{"formula": "Lu1 Po3 Sb1", "sg": "Pnma, no. 62", "xc": "HSE", "calculated VBM–CBM gap [eV]": 0.69}
{"formula": "Li3 Nb1 O4", "sg": "I4/mmm, no. 139", "case": "P = 9 GPa", "xc": "DFT-LDA", "calculated VBM–CBM gap [eV]": 1.06}
{"formula": "Ir4CuNi3", "sg": "Fmm2", "xc": "r²SCAN", "calculated VBM–CBM gap [eV]": 0.00}
{"formula": "Be1 Pb1 S2", "sg": "C2/m, no. 12", "xc": "r2SCANh", "calculated VBM–CBM gap [eV]": 0.95}
{"formula": "Fe2 Ga1", "sg": "P3̄m1, no. 164", "xc": "PBEsol+DMFT", "calculated VBM–CBM gap [eV]": 0.00}
{"formula": "Ba5Sb2OSe", "sg": "P4/mmm", "xc": "r2SCAN+rVV10", "calculated VBM–CBM gap [eV]": 0.86}
{"formula": "Cd1 Cr2 Hf4 Zn1", "sg": "Pmmm, no. 47", "case": "superlattice with 2/2 periodicity", "xc": "TM", "calculated VBM–CBM gap [eV]": 0.00}
{"formula": "Fe1 Nb1 O4", "sg": "I4̄m2, no. 119", "xc": "HSE", "calculated VBM–CBM gap [eV]": 2.83, "measured": "Fe1 Nb1 O4 (phase not stated): optical gap 2.05 eV (indirect, photoelectrolysis quantum efficiency)"}
{"formula": "Ag4 Pd1 Yb1", "sg": "F4̄3m, no. 216", "xc": "HSE", "calculated VBM–CBM gap [eV]": 0.00}
{"formula": "Cu1 O6 Rh1 Sr3", "sg": "C2/c, no. 15", "xc": "r²SCAN", "calculated VBM–CBM gap [eV]": 0.20}
{"formula": "C₆H₁₄Cl₂N₂O₂Zn", "sg": "P1̄, no. 2", "xc": "HSE", "calculated VBM–CBM gap [eV]": 5.85}
{"formula": "Lu2 O7 Si2", "sg": "C2/m, no. 12", "xc": "DD-RSH-CAM+SOC", "calculated VBM–CBM gap [eV]": 8.70, "measured": "optical gap 7.15 eV (10 K, exciton peak in synchrotron VUV luminescence excitation)"}